Calculated properties

r2SCAN+rVV10 run on Pb4PdSe4 in #215 finished: magnetic moment = 0.00 μB/atom
PBEsol run on fergusonite LaNbO4, at 12 GPa (remark: without LO-TO splitting) finished: maximum zone-center phonon frequency (no LO-TO splitting) = 810 cm⁻¹; vs experimental value: LaNbO4 (C2/c): highest zone-centre phonon = 803 cm⁻¹ (at room temperature, by Raman spectroscopy, on a polycrystal)
r2SCAN run on MoGeSi in #129 finished: ρ = 7.63 g/cm³, energy relative to competing phases = 45 meV/atom, total DOS at the Fermi energy = 0.08 per eV per atom
revPBE+D3(BJ) run on LaAlGe in #109, +3.6% biaxial strain in the (001) plane finished: density of states N(E) averaged over approximately EF ± 0.2 eV = 0.265 states/eV per atom, strain-induced change in total energy = 23.70 meV/atom, mean in-plane stress (negative in compression) = 4.189 GPa
r2SCAN+rVV10 run on NaB2F7 in P21 finished: volume per atom = 13.2 Å^3/atom
PBE run on YCI, 2D sheet finished: density of states N(E) averaged over approximately EF ± 0.4 eV = 0.237 states/eV per atom
PBEsol, for the best-conducting or the mean polarisation run on SrIn5Sn2 in #139, wavelength: 532, thickness: 10 finished: lowest plasmon energy for the electric field along the most conductive direction or averaged over directions = 11.47 eV
PBE0 run on InScAlN3 in #156, on the lattice of InGaAlN3 finished: computed direct band gap = 3.285 eV
r2SCAN run on NaAuIn2 in #63 finished: volume per atom = 23.1 Å^3/atom
PW91 run on Au2S in #224, +2% biaxial strain in the (001) plane finished: volume per atom = 25.7 Å^3/atom; vs experimental value: unstrained Au2S (Pn-3m): volume = 21.09 Å³/atom (diffraction)
the RPA on formation and cohesion (on PBEsol's orbitals) run on ordered Cd0.5Zn0.5Te in #115 finished: random-phase-approximation (RPA) formation energy = -0.54 eV atom⁻¹, cohesive energy in the random-phase approximation = 2.12 eV atom⁻¹
r2SCAN+rVV10 run on KNiP in #194 finished: volume per atom = 21.1 Å^3/atom